Compound  Space group  System  Theory  Remark  Result  observed
KTaO3/YScO3 heterojunction on a (001) KTaO3 substrate  -  -  a dielectric-dependent hybrid + SOC  this method failed a lab check: barrier for electrons  band offset CBM(second layer) − CBM(first layer) 2.80 eV  -
La2YSn7  Cmmm  -  r2SCAN meta-GGA  -  principal EFG component Vzz at the La site -3.39 ×10²¹ V/m²; electric field gradient asymmetry η at the lanthanum nucleus 0.26; La NQCC (absolute value) 16.9 MHz; highest-frequency La NQR line 3.59 MHz; principal EFG component Vzz at the Y site -2.06 ×10²¹ V/m²; electric field gradient asymmetry η at the yttrium nucleus 0.19  -
CsO4I  No. 216  -  DFT-LDA  doubtful  direction-averaged hole mass mh (harmonic mean) 1.756 m_e  -
Ir3ThB2  No. 191  -  r2SCAN meta-GGA  -  rms displacement of Th along c at 298 K 0.070 angstrom; root-mean-square displacement of thorium perpendicular to the c axis at 298 K 0.071 angstrom; rms displacement of Ir along c at 298 K 0.099 angstrom; root-mean-square displacement of iridium perpendicular to the c axis at 298 K 0.056 angstrom; rms displacement of B along c at 298 K 0.069 angstrom; root-mean-square displacement of boron perpendicular to the c axis at 298 K 0.091 angstrom  -
C12H14FeN4O6  P-1  -  r2SCAN+rVV10  -  volume per atom 9.2 Å3/atom  volume 9.95 Å³/atom (298 K, diffraction)
MoW3S6Te2  No. 156  neutral V(Te) defect (next to 3 W), 36-atom supercell, elemental reference states  r2SCAN+D3(BJ)  -  formation energy 1.47 eV  -
ordered Cd0.75Zn0.25Pt  No. 139  -  HSE06 hybrid DFT  -  lowest Γ-point phonon frequency excluding acoustic modes (imaginary reported as negative) 69.99 cm^-1  -
CuPd3F9  Cc  -  r2SCAN+U  -  3d-projected electron count per Cu site in the occupied bands 9.1; VBM-referenced center of mass of the occupied Cu 3d partial DOS -4.26 eV; 4d-projected electron count per Pd site in the occupied bands 8.2; VBM-referenced center of mass of the occupied Pd 4d partial DOS -1.96 eV; 2p-projected electron count per F site in the occupied bands 5.6; VBM-referenced center of mass of the occupied F 2p partial DOS -4.42 eV  -
Ga3Pt3Y  No. 148  -  r2SCAN meta-GGA  -  mean Bader charge on yttrium atoms 1.77 e; mean Bader charge on platinum atoms -1.13 e; mean Bader charge on gallium atoms 0.54 e  -
Mg2Ba2As3  No. 12  n-type carriers  r2SCAN + SOC  The undoped crystal's own electrons and holes change the coefficient by 10 μV/K or more up to 10¹⁸ per cm³ at 600 K and up to 10¹⁹ at 900 K, and the second set's often at heavier doping and lower temperature too. Those values hang on the gap, and on giving electrons and holes the same relaxation time. r2SCAN usually makes a gap too narrow  Seebeck coefficient α for a doping density of 1e+19/cm³ at 900 K -301 uV/K; Seebeck coefficient α for a doping density of 1e+20/cm³ at 900 K -232 uV/K; Seebeck coefficient α for a doping density of 1e+21/cm³ at 900 K -68 uV/K  -
Co6OF11  No. 38  -  HSE06 hybrid DFT  -  maximum absolute site-projected moment within Co spheres 2.83 μB; maximum absolute site-projected moment within O spheres 0.39 μB  -
Ga2CuY8  No. 12  -  r2SCAN meta-GGA  -  C46 4.0 GPa  -